First-principles data

Calculations on ZnGeO3 ilmenite (-1.5% biaxial strain parallel to (11-20)) with r2SCAN+D3(BJ) yield an average high-frequency dielectric constant of 3.986 and a mean long-wavelength refractive index of 1.997.
With PBEsol, we obtain for NaK2Br3 (Immm) an average high-frequency dielectric constant of 2.719 and a mean long-wavelength refractive index of 1.649.
Experiment gives unstrained In2O3 (Ia-3) an electronic permittivity of 3.95 and a refractive index of 1.9985 (minimum-deviation prism). With r2SCAN, we obtain for In2O3 (C2/m) (on the lattice of Y2O3) (remark: doubtful) an average high-frequency dielectric constant of 5.592 and a mean long-wavelength refractive index of 2.365.
With PBEsol, we obtain for PtLiRbF6 (P-31c) an average high-frequency dielectric constant of 2.207, a mean long-wavelength refractive index of 1.486 and an extraordinary minus ordinary refractive index of -0.046.
Calculations on Ga2GeSe (I-42d) with r2SCAN (remark: doubtful) yield an average high-frequency dielectric constant of 12.27 and a mean long-wavelength refractive index of 3.503.
With PBEsol, we obtain for SnAg2F6 (P-31m) (remark: doubtful) an average high-frequency dielectric constant of 3.073 and a mean long-wavelength refractive index of 1.753.
Calculations on WLuN3 (P21/m) with PBEsol (remark: doubtful) yield an average high-frequency dielectric constant of 7.994 and a mean long-wavelength refractive index of 2.827.
With PBEsol, we obtain for RhNaTe2 (R-3m) (remark: doubtful) an average high-frequency dielectric constant of 20.78, a directionally averaged lattice thermal conductivity κ_L at 300 K of 2.172 W/m-K, a 300 K lattice thermal conductivity (LTC) transverse to the c axis of 2.864 W/m-K, a c-axis κ_lat at 300 K of 0.787 W/m-K, a lattice thermal conductivity (κ_xx + κ_yy + κ_zz)/3 at 300 K with one isotope per element of 2.183 W/m-K and a mean long-wavelength refractive index of 4.558.
With PBEsol, we obtain for AlHg2KS4 (I222) an average high-frequency dielectric constant of 5.659 and a mean long-wavelength refractive index of 2.379.
With PBEsol, we obtain for BiSbNb2O8 (P-1) an average high-frequency dielectric constant of 6.328 and a mean long-wavelength refractive index of 2.515.
Calculations on PbSnSrTe3 (Imm2) (with the lattice vectors of CaSnPbTe3) with PBEsol (remark: doubtful) yield an average high-frequency dielectric constant of 20.32 and a mean long-wavelength refractive index of 4.508.
With PBEsol, we obtain for SnBe2SiP4 (I-4) (remark: doubtful) an average high-frequency dielectric constant of 10.69 and a mean long-wavelength refractive index of 3.269.